Task: estimate the MACE-MPA-0 (machine-learned potential) result for Eu<sub>3</sub>Sb<sub>5</sub>O<sub>12</sub> [I-43m].
Answer: V/N 16.6 A^3/atom
Experimentally, it has a volume of 16.80 Å³/atom (diffraction).

Q: What does r²SCAN give for Mn<sub>2</sub>TlAsTe [I4mm]?
A: The V/N is 26.4 A^3/atom.

Q: What does r²SCAN give for NaTlF<sub>2</sub> [R-3m]?
A: The V/N is 16.3 A^3/atom.

Task: estimate the r²SCAN result for scandium aluminate (ScAlO<sub>3</sub>) [R-3].
Answer: V/N 10.0 A^3/atom
In the lab, ScAlO3 (Pnma) shows a volume of 9.30 Å³/atom (diffraction).

Q: What does HSEsol give for Rb<sub>2</sub>LiAgCl<sub>6</sub> [I4/mmm]?
A: The V/N is 25.9 A^3/atom.

Task: estimate the BLYP result for HgMgS<sub>2</sub> [P3m1].
Answer: V/N 26.8 A^3/atom

Q: What does r2SCAN+U give for CsPdVF<sub>6</sub> [Imma]?
A: The V/N is 16.7 A^3/atom.

Q: What does PBEsol+D3 give for KSnP [P6<sub>3</sub>/mmc]?
A: The V/N is 29.8 A^3/atom.

Q: What does HSE06 give for LiBe(CO<sub>3</sub>)F [P6<sub>3</sub>]?
A: The V/N is 11.9 A^3/atom.

Task: estimate the GGA-PBE result for TiW<sub>2</sub> [I4/mmm].
Answer: V/N 16.0 A^3/atom

Task: estimate the optB86b-vdW result for monoclinic TmO(OH).
Answer: V/N 10.4 A^3/atom

Q: What does r2SCAN+rVV10 give for SnSiS4 [I-4]?
A: The V/N is 24.5 A^3/atom.

Task: estimate the r2SCAN+rVV10 result for Li2La2Ge2I3 [P-3m1].
Answer: V/N 28.2 A^3/atom

Task: estimate the GGA-PBE result for CsNaPt [Pnma].
Answer: V/N 31.9 A^3/atom

Task: estimate the GGA-PBEsol result for CoNiSi<sub>4</sub> [P4/mmm].
Answer: V/N 12.6 A^3/atom

Q: What does r²SCAN give for Li<sub>2</sub>SiAs<sub>2</sub> [Fdd2]?
A: The V/N is 19.5 A^3/atom.

Task: estimate the GGA-PBE result for sodium silanide (NaSiH<sub>3</sub>) [Pnma].
Answer: V/N 12.7 A^3/atom

Q: What does optB88-vdW give for GaAlN<sub>2</sub> [R3m]?
A: The V/N is 11.2 A^3/atom.

Q: What does r²SCAN give for Ba2ZnO3 [Cmcm]?
A: The V/N is 18.1 A^3/atom.
In the lab, Ba2ZnO3 (C2/c) shows a volume of 17.36 Å³/atom (diffraction).

Task: estimate the r2SCAN+rVV10 result for HfSiTe<sub>4</sub> [Cmc2<sub>1</sub>].
Answer: V/N 29.0 A^3/atom

Task: estimate the LDA result for tungsten (W) [Im-3m].
Answer: V/N 15.4 A^3/atom
Measurements on it find a volume of 15.85 Å³/atom (298 K, diffraction).

Q: What does GGA-PBE give for Gd2NCl2F [P-4m2]?
A: The V/N is 18.2 A^3/atom.

Q: What does r2SCAN+rVV10 give for RbCuAu<sub>2</sub> [P6/mmm]?
A: The V/N is 27.1 A^3/atom.

Q: What does HSE06 give for Mg<sub>2</sub>CdSb<sub>2</sub> [P3m1]?
A: The V/N is 26.4 A^3/atom.